Li2ThTe3 (C2/m) was studied in HSE06, where its computed energy gap equals 1.85 eV. Measurements on NbSbO4 (Pna21) find a band gap of 3.1 eV (powder, diffuse reflectance). Within HSE06, NbSbO4 (Cm) is found to have a computed energy gap of 3.57 eV. When CdCl2 (R-3m) is measured, the band gap is 6.4 eV (single crystal, near-normal-incidence reflectance). CdCl2 (cadmium chloride) (R-3m) (structure from r2SCAN with the rVV10 vdW correction) was studied in CAM-B3LYP, where its computed energy gap equals 7.81 eV. Sn4STe3 (R-3m) (fixed Pb4STe3 cell) was studied in HSE06, where its computed energy gap equals 0.30 eV. KLiTa2O6 (potassium lithium tantalum oxide) (Pmm2) was studied in Hartree-Fock, where its computed energy gap equals 11.86 eV. Within HISS, HfZrNiS4 (hafnium zirconium nickel sulfide) (Cm) is found to have a computed energy gap of 1.18 eV. Ta5Nb4 (Fmmm) (-0.75% uniaxial strain along [010]) was studied in HSE06, where its computed energy gap equals 0.00 eV. In experiments on AlSb (F-43m), the band gap is 1.58 eV (sphalerite, 300 K, indirect). Within PBE0, AlSb (F-43m) is found to have a computed energy gap of 2.41 eV. Within HSE06, Zn3S2Te(11-20) (P3m1) (7.9 Å thick film) is found to have a computed energy gap of 2.79 eV. As measured, Ru2Si3 (Pbcn) has a band gap of 1.1 eV (300 K). Within HSEsol, Ru2Si3 (Pbcn) is found to have a computed energy gap of 1.09 eV. CsMnSbS3 (Cmcm) was studied in HSE06, where its computed energy gap equals 0.89 eV. OsF6 (Pnma) was studied in HSE06, where its computed energy gap equals 1.66 eV.